Lead (Pb)
First electron affinity: 0.36 eV

Barium (Ba)
First electron affinity: 0.14 eV

Indium (In)
First electron affinity: 0.38 eV

Cerium (Ce)
First electron affinity: 0.60 eV